Computed values

tetragonal BaMg2CoGa (space group P4/mmm)
functional: DFT-r2SCAN
bulk modulus K: 45 GPa

orthorhombic Sr3Sn5 (space group Cmcm)
functional: DFT-r2SCAN
cell volume per atom: 32 Å^3/atom
experiment: volume = 30.90 Å³/atom (diffraction)

orthorhombic Sr2Fe3O3Se2 (space group Pbam)
functional: DFT-r2SCAN
one-dimensional r.m.s. amplitude of vibration of strontium atoms at 298 K: 0.093 angstrom
one-dimensional r.m.s. amplitude of vibration of iron atoms at 298 K: 0.096 angstrom
one-dimensional r.m.s. amplitude of vibration of oxygen atoms at 298 K: 0.095 angstrom
one-dimensional r.m.s. amplitude of vibration of selenium atoms at 298 K: 0.086 angstrom

triclinic C14H12N2O4SZn (space group P-1)
functional: r2SCAN+rVV10
Bader partial charge averaged over N sites: -1.36 e
Bader partial charge averaged over H sites: 0.09 e
Bader partial charge averaged over Zn sites: 1.33 e
Bader partial charge averaged over C sites: 0.14 e
Bader partial charge averaged over O sites: -1.41 e
Bader partial charge averaged over S sites: 4.04 e

tetragonal NdOBr(001)/rhombohedral CuAlO2(01-12) heterojunction
functional: r2SCAN+rVV10 with HSE06 band edges
remark: 4f levels left out
valence band offset ΔE_v (positive if lower in CuAlO2): -2.33 eV
conduction band offset ΔE_c (positive if lower in CuAlO2): -0.34 eV

tetragonal B2NP (space group P-4m2)
functional: GFN1-xTB (tight binding)
direction-averaged hole mass m_h (harmonic mean): 0.402 mₑ
Hill shear modulus: 190.8 GPa
Young's modulus E in the Hill approximation: 450.6 GPa
C11: 512.4 GPa
C12: 48.36 GPa

AgCoO2 (space group P63/mmc), N on O's site, site 4f at 1/3 2/3 0.16, in the growth that favours it most
functional: r2SCAN with HSE06 band edges
formation energy (charge -1, Fermi level at VBM): 4.64 eV

tetragonal MnCo2CuN (space group P4/mmm)
functional: DFT-r2SCAN
Co NQCC (absolute value): 51.1 MHz
highest-frequency Co NQR line: 10.4 MHz
principal EFG component V_zz at the Cu site: 0.22 ×10²¹ V/m²
asymmetry parameter of the electric field gradient at Cu: 0.00
Cu NQCC (absolute value): 1.16 MHz
highest-frequency Cu NQR line: 0.579 MHz

monoclinic NbAsP (space group C2/m), [001]–[010] shear strain: +2.4%
functional: N12
wavenumber of the lowest-lying optical phonon at the Brillouin zone centre (negative if imaginary): 146.1 cm-1

Tl2CeSe3 (space group P21/m), (001) surface
functional: r2SCAN+rVV10
valence band maximum below the vacuum level: 5.0 eV

trigonal GaAl5N4P2 (space group P3m1)
functional: PET-OMAD-S (machine-learned potential)
bulk modulus K: 137 GPa

monoclinic Mg2HgZnS4 (space group Cm), +3% biaxial strain in (010), no Poisson relaxation
functional: DD-RSH-CAM
strong-absorption onset (α = 10 μm⁻¹): 3.419 eV
reflectance (589 nm): 15.32 %
n(589 nm): 2.286
imaginary refractive index (589 nm): 0.000
n(193 nm): 2.645
imaginary refractive index (193 nm): 0.621

YAm2O6 (space group Immm)
functional: DFT-r2SCAN
Bader partial charge averaged over Y sites: 2.27 e
Bader partial charge averaged over Am sites: 2.41 e
Bader partial charge averaged over O sites: -1.18 e

HoPtAl (space group Pnma)
functional: DFT-r2SCAN
bulk modulus K: 126 GPa

orthorhombic SrPdAl3 (space group Cmcm)
functional: DFT-r2SCAN
unscreened Drude plasma frequency ħω_p: 4.01 eV
lowest of the three principal unscreened plasma energies: 3.73 eV
lowest-energy plasmon: 13.04 eV
−ε_1/ε_2 at 633 nm: 0.44
solar absorptivity of the opaque material: 38 %
fraction of daylight transmitted by a 10-nm-thick film: 30 %

SrSbS2I (space group P21/m), (010) surface, 10.5 Å film
functional: DFT-r2SCAN
remark: doubtful: it includes the strain energy of another functional's geometry
surface formation energy: 0.2 J m-2

orthorhombic Sr2MgAu2Zn (space group Ibam)
functional: DFT-r2SCAN
CIELAB lightness: 82
a*: 0.00
CIELAB b* (+ yellow, − blue): -5
chroma C*: 5

cubic CsHg (space group Pm-3m)
functional: DFT (LDA)
N(E) within ~0.2 eV of E_F: 1.200 states/eV per atom
average electron speed at the Fermi level: 4.615 10⁵ m/s

monoclinic Ba3AsP (space group P2_1/c)
functional: r2SCAN+rVV10
elastic modulus c44: 14.8 GPa
elastic modulus c55: 8.9 GPa
elastic modulus c66: 13.1 GPa
elastic modulus c15: 1.1 GPa
elastic modulus c25: -2.2 GPa
elastic modulus c35: 0.7 GPa

V4GaAsN2 (space group P-6m2)
functional: DFT-r2SCAN
total magnetic moment per atom: 0.1 μB per atom

hexagonal ScNiSn (space group P-62m)
functional: DFT-r2SCAN
theoretical band gap with SOC: 0.00 eV

orthorhombic SrLaCu4 (space group Pmmm)
functional: DFT-r2SCAN
400–700 nm absorption cross section per volume of a sphere in water in the small-particle limit: 25 μm²/μm³
700–1350 nm absorption cross section per volume of a sphere in water in the small-particle limit: 5.4 μm²/μm³

trigonal ScPd2In2 (space group P-3m1)
functional: DFT-r2SCAN
elastic modulus c11: 159 GPa
elastic modulus c12: 77.7 GPa
elastic modulus c13: 68.8 GPa
elastic modulus c33: 224 GPa
elastic modulus c44: 38.4 GPa
elastic modulus c14: 1.2 GPa

monoclinic Pb2MnSnBr8 (space group P2/m), 119Sn Mössbauer parameters
functional: r2SCAN+rVV10
δ(Sn) relative to CaSnO3 or SnO2: 4.21 mm/s
quadrupolar splitting for Sn: -0.26 mm/s
principal EFG component V_zz at the Sn site: 2.97 ×10²¹ V/m²
asymmetry parameter of the electric field gradient at Sn: 0.64

tetragonal Co4Rh (space group I4/m)
functional: DFT-PBEsol
N(E) within ~0.2 eV of E_F: 1.311 states/eV per atom
degree of spin polarisation around E_F: -50.47 %
largest on-site spin moment: 1.703 μB

hexagonal Y3IrIn3Ge2 (space group P-62m)
functional: DFT-r2SCAN
cell volume per atom: 22 Å^3/atom

trigonal KPaPd2Sb2 (space group P-3m1)
functional: r2SCAN+rVV10
3p orbital population per K atom (occupied states): 6.0
VBM-referenced center of mass of the occupied K 3p partial DOS: -14.41 eV
6d orbital population per Pa atom (occupied states): 3.0
5f orbital population per Pa atom (occupied states): 1.6
VBM-referenced center of mass of the occupied Pa 5f partial DOS: -1.23 eV
4d orbital population per Pd atom (occupied states): 9.2

monoclinic La4CuO7 (space group C2/m), T = 300 K
functional: DFT-r2SCAN
third-order force as a percentage of the second-order force for classical thermal displacements: 15
percent of heat-carrying phonon scattering due to four-phonon processes: 11
off-diagonal contribution to lattice thermal conductivity in percent: 11

hexagonal Mn2Si (space group P-62m)
functional: DFT-r2SCAN
bare plasma frequency ω_pl: 3.26 eV
Fermi velocity v_F (rms): 3.92 ×10⁵ m/s
product of electrical resistivity ρ and carrier mean free path λ: 19.5 ×10⁻¹⁶ Ω m²
plasma frequency along the direction where it is lowest: 2.69 eV
ω_p,max: 4.17 eV
figure of merit ρλ along the optimal transport axis: 10.6 ×10⁻¹⁶ Ω m²

TaNi9Ga2 (space group P4/mmm)
functional: DFT-r2SCAN
elastic modulus c11: 306 GPa
elastic modulus c12: 172 GPa
elastic modulus c13: 175 GPa
elastic modulus c33: 292 GPa
elastic modulus c44: 138 GPa
elastic modulus c66: 131 GPa

orthorhombic Sr2Ag6In (space group Cmcm)
functional: DFT-r2SCAN
mean energy for a set of vacant lattice sites: 0.79 eV

tetragonal CaLa2Cu (space group P4mm)
functional: DFT (LDA)
N(E) within ~0.2 eV of E_F: 1.165 states/eV per atom
average electron speed at the Fermi level: 2.667 10⁵ m/s